First-principles data

Q: What does DFT (r2SCAN) give for Sc2HfRh intermetallic [P4/mmm]?
A: The calculated SOC-corrected band gap is 0.00 eV.

Q: What does hybrid DFT (HSE06) give for Al20AsN19 [Pm]?
A: The calculated SOC-corrected band gap is 0.79 eV.

Task: estimate the r²SCAN+rVV10 result for La2GeTe [Pmmn].
Answer: calculated SOC-corrected band gap 0.00 eV

Task: estimate the DFT (r2SCAN) result for Ca2Ir3Zn intermetallic [R-3m].
Answer: calculated SOC-corrected band gap 0.00 eV

Task: estimate the DFT (r2SCAN) result for monoclinic Ag2Te.
Answer: calculated SOC-corrected band gap 0.00 eV
Experimentally, it has a band gap of 0.06 eV.

Task: estimate the hybrid DFT (HSE06) result for La6Sb2Se3S [C2/m].
Answer: calculated SOC-corrected band gap 0.00 eV

Task: estimate the hybrid DFT (HSE06) result for a random solid solution of AlP1−xAsx (x = 0.631) [F-43m].
Answer: calculated SOC-corrected band gap 2.04 eV, smallest vertical energy gap at the Brillouin-zone points calculated 3.30 eV and calculated band gap bowing parameter 0.21 eV

Q: What does DFT (r2SCAN) give for HfVW intermetallic [Imma]?
A: The calculated SOC-corrected band gap is 0.00 eV.

Task: estimate the hybrid DFT (HSE06) result for K4Y3BiO8 (potassium yttrium bismuth oxide) [R-3m].
Answer: calculated SOC-corrected band gap 3.54 eV

Q: What does hybrid DFT (HSE06) give for In8AlAs9 (indium aluminum arsenide) [I-4m2]?
A: The calculated SOC-corrected band gap is 0.56 eV.

Task: estimate the hybrid DFT (HSE06) result for Al29In6P36H3 [P3m1].
Answer: calculated SOC-corrected band gap 2.49 eV

Task: estimate the DFT (r2SCAN) result for Y2MnIr4Si3 (yttrium manganese iridium silicide) [P-4m2].
Answer: calculated SOC-corrected band gap 0.00 eV

Q: What does dielectric-dependent hybrid r²SCAN give for MgGeP2 [I-42d]?
A: The calculated SOC-corrected band gap is 2.29 eV.
Experimentally, MgGeP2 (sphalerite, F-43m) has a band gap of 2.0 eV.

Task: estimate the hybrid DFT (HSE06) result for Bi2HfF11 (bismuth hafnium fluoride) [Ibam].
Answer: calculated SOC-corrected band gap 0.00 eV

Q: What does hybrid DFT (HSE06) give for Ti2SnS4 (titanium tin sulfide) [C2/m]?
A: The calculated SOC-corrected band gap is 0.00 eV.

Q: What does DFT (r2SCAN) give for In15Bi intermetallic [P-6m2]?
A: The calculated SOC-corrected band gap is 0.00 eV.

Q: What does hybrid DFT (HSE06) give for a random solid solution of ZnxCd1−xS (x = 0.109) [F-43m]?
A: The calculated SOC-corrected band gap is 2.18 eV and the calculated band gap bowing parameter is 0.55 eV.

Task: estimate the DFT (r2SCAN) result for HfTiZn intermetallic [P4/nmm].
Answer: calculated SOC-corrected band gap 0.00 eV

Task: estimate the hybrid DFT (HSE06) result for Pt5Te4 (platinum telluride) [P21/c].
Answer: calculated SOC-corrected band gap 0.00 eV

Task: estimate the r²SCAN+rVV10 result for LaMgTe2 (lanthanum magnesium telluride) [Amm2].
Answer: calculated SOC-corrected band gap 0.00 eV

Q: What does DFT (r2SCAN) give for BaIrAl9 intermetallic [P63/mmc]?
A: The calculated SOC-corrected band gap is 0.00 eV.

Q: What does DFT (r2SCAN) give for Zr4CoAu [P4/mcc]?
A: The calculated SOC-corrected band gap is 0.00 eV.

Q: What does hybrid DFT (HSE06) give for a random alloy of Cd0.875Sn0.125Se [P63mc] (remark: The cell didn't keep the structure that is given, since its atoms moved up to 0.9 Å from their sites, so its values are those of a distorted form)?
A: The calculated SOC-corrected band gap is 1.30 eV.

Q: What does DFT (r2SCAN) give for Mg2IrAu intermetallic [P4/mmm]?
A: The calculated SOC-corrected band gap is 0.00 eV.

Q: What does hybrid DFT (HSE06) give for LiMgPtSb (lithium magnesium platinum antimonide) [F-43m]?
A: The calculated SOC-corrected band gap is 0.00 eV.

Task: estimate the DFT (r2SCAN) result for LaOsRhB2 [F222].
Answer: calculated SOC-corrected band gap 0.00 eV

Task: estimate the hybrid DFT (HSE06) result for a random alloy of MgTa0.714Bi1.286O6 [P42/mnm].
Answer: calculated SOC-corrected band gap 2.00 eV and calculated band gap bowing parameter 1.36 eV

Task: estimate the DFT (r2SCAN) result for MgNiIr2 intermetallic [C2/m].
Answer: calculated SOC-corrected band gap 0.00 eV

Task: estimate the hybrid DFT (HSE06) result for Ba4AgTa3O12 [Im-3m].
Answer: calculated SOC-corrected band gap 2.21 eV

Q: What does hybrid DFT (HSE06) give for Tl2F5 (thallium fluoride) [C2/c]?
A: The calculated SOC-corrected band gap is 0.00 eV.

Task: estimate the r²SCAN+rVV10 result for TaBSe [R-3m].
Answer: calculated SOC-corrected band gap 0.00 eV

Q: What does DFT (r2SCAN) give for HfCo5 intermetallic [F-43m]?
A: The calculated SOC-corrected band gap is 0.00 eV.